tetragonal TiPbO<sub>3</sub> by HSEsol => V/N 12.7 A^3/atom; vs lab value: volume 12.62 Å³/atom (298 K, diffraction)
Rb2S5 [P212121] by r²SCAN+rVV10 => V/N 27.8 A^3/atom; vs lab value: volume 28.90 Å³/atom (diffraction)
Zn<sub>3</sub>RhNi<sub>2</sub>La<sub>3</sub> [No. 189] by r2SCAN => V/N 20.1 A^3/atom
ZrRh [Pm-3m] by r2SCAN => V/N 17.7 A^3/atom; vs lab value: volume 17.24 Å³/atom (diffraction)
PbCd2HgSe4 [Ama2] by r2SCAN => V/N 31.6 A^3/atom
Ga<sub>4</sub>Se<sub>3</sub>S [No. 186], 3 GPa by HSE06+D3 => V/N 22.2 A^3/atom
RbHTeOF<sub>4</sub> [No. 15] by r2SCAN => V/N 16.5 A^3/atom
InTi<sub>2</sub>N [No. 166] by HSE12s => V/N 14.1 A^3/atom
SnCr<sub>2</sub>Ag<sub>2</sub>S<sub>6</sub> [No. 5] by MACE-MPA-0 (machine-learned potential) => V/N 22.6 A^3/atom
SrTa2O6 [Pnma] by r²SCAN0 => V/N 13.0 A^3/atom; vs lab value: volume 13.12 Å³/atom (diffraction)
YAcRb<sub>2</sub>Te<sub>2</sub>S<sub>2</sub> [No. 10] by PET-MAD-S 1.6 (machine-learned potential) => V/N 35.6 A^3/atom
RhPt<sub>2</sub>Te<sub>6</sub> [No. 162] by r²SCAN+rVV10 => V/N 24.6 A^3/atom